Simulation summary

MgGa2SiN4 [Pmn21] by r2SCAN => average volume per atom 11.0 Å3/atom
beta1-Ni3Si, -2.4% uniaxial strain parallel to [110] by r2SCAN (remark: doubtful) => bulk resistivity at room temperature 33.8 μΩ cm; vs experimental value: unstrained Ni3Si (Pm-3m): resistivity = 80 μΩ cm (295 K, lower end of the range 80–90 quoted in a review's table)
HfCl2F2 [P2/c] by r²SCAN+rVV10 => total (electronic + ionic) dielectric constant 4.4
MnLaPS [P4/nmm], pressurized to 4 GPa by PW91 => net magnetic moment μ 0.42 μ_B/atom
Rb2Ge2Si2O7 [P-3m1] by r²SCAN+rVV10 => formation enthalpy -2.40 eV/atom
LuK3I6 [C2] by HSE06 => calculated minimum direct energy gap 4.69 eV
AlB2-type YB2 [P6/mmm] by PBEsol => D(E) averaged from about 0.4 eV below to about 0.4 eV above E_F 0.344 states/eV per atom, Hill-averaged shear modulus G_H 160.3 GPa, E_VRH 367.2 GPa, c11 381.2 GPa, c12 47.50 GPa, c13 87.16 GPa
pyrite-type CuSe2 by PBEsol => D(E) averaged from about 0.4 eV below to about 0.4 eV above E_F 0.545 states/eV per atom, Hill-averaged shear modulus G_H 30.96 GPa, E_VRH 82.19 GPa, c11 115.4 GPa, c12 61.23 GPa, c44 33.86 GPa
K2HfAs2O8 [P-3] by HSE06 => calculated band gap E_g 6.12 eV
Mn2BaOS2 [P4/mmm] by r²SCAN+rVV10 => net magnetic moment μ 0.00 μ_B/atom
CSi2N4 [P2_1/m] by GFN1-xTB (tight binding) => wavenumber of the lowest-lying optical phonon at the Brillouin zone centre (negative if imaginary) 170.1 1/cm
TmZn5 [P6/mmm] by r2SCAN => average volume per atom 16.2 Å3/atom
BPS4 [I222] by diffusion Monte Carlo on cohesion (with LDA's fixed nodes) => DMC cohesive energy 3.86 eV/atom
TiMg2SiO6 [R3] by PET-OMAD-S (machine-learned potential) => average volume per atom 9.5 Å3/atom
L11 AgPt by SevenNet-l3i5 (machine-learned potential) => average volume per atom 16.6 Å3/atom
Tc2LaKO6 [Fm-3m] by r2SCAN => maximum atomic magnetic moment μ_max 1.42 μ_B, saturation magnetic polarisation J_s 0.00 T, energy by which FM order is favored over the best competing order -433.2 meV per magnetic atom